Computed values

With HSE06, we obtain for monoclinic Ba2CrCl6 in P2_1/c a sizes of the largest moments within atomic spheres (Cr) of 3.44 μB.
Calculations on triclinic Ca3Fe4V6O24 in P-1 with HSE06 yield a sizes of the largest moments within atomic spheres (Fe) of 4.03 μB.
With HSE06, we obtain for triclinic Ca2Cr(PO4)2·2H2O in P-1 a sizes of the largest moments within atomic spheres (Cr) of 3.14 μB.
Calculations on triclinic SrAg2CuCl6 in P1 with HSE06 yield a sizes of the largest moments within atomic spheres (Cu) of 0.68 μB.
With HSE06, we obtain for cubic quadruple perovskite CdMn7O12 a sizes of the largest moments within atomic spheres (Mn) of 3.42 μB.
With HSE06, we obtain for cubic Na6InBr8 in Fm-3m a sizes of the largest moments within atomic spheres (In) of 0.34 μB.
With HSE06, we obtain for rhombohedral Ni3FeSn2(PO4)6 in R3 a sizes of the largest moments within atomic spheres (Fe) of 3.98 μB and a sizes of the largest moments within atomic spheres (Ni) of 1.83 μB.
With HSE06, we obtain for Sr4CaFe5O15 in P4/m a sizes of the largest moments within atomic spheres (Fe) of 3.55 μB.
Calculations on triclinic FeP2TeO8 in P-1 with HSE06 yield a sizes of the largest moments within atomic spheres (Fe) of 3.33 μB.
With HSE06, we obtain for monoclinic Co3Sb(PO4)4 in Pm a sizes of the largest moments within atomic spheres (Co) of 3.06 μB and a sizes of the largest moments within atomic spheres (O) of 0.15 μB.
Calculations on rhombohedral Sr6Ni5O15 in R32 with HSE06 yield a sizes of the largest moments within atomic spheres (Ni) of 1.70 μB.
With HSE06, we obtain for hexagonal Ce3WO6Cl3 in P6_3/m a sizes of the largest moments within atomic spheres (Ce) of 0.94 μB.
Calculations on trigonal RbCrW2O8 in P-3m1 with HSE06 yield a sizes of the largest moments within atomic spheres (Cr) of 2.41 μB.
With HSE06, we obtain for tetragonal Sr2Mn2O5 in P4/mmm a sizes of the largest moments within atomic spheres (Mn) of 3.18 μB. Measurements on Sr2Mn2O5 (Pbam) find an ordered moment of 3.44 μB (for Mn, at 20 K, by neutron diffraction, on a powder).
With HSE06, we obtain for monoclinic Ag2Cl2F in Cc a sizes of the largest moments within atomic spheres (Ag) of 0.29 μB and a sizes of the largest moments within atomic spheres (Cl) of 0.22 μB.
With HSE06, we obtain for triclinic AuIrF6 in P-1 a sizes of the largest moments within atomic spheres (Au) of 0.60 μB, a sizes of the largest moments within atomic spheres (Ir) of 0.56 μB and a sizes of the largest moments within atomic spheres (F) of 0.11 μB.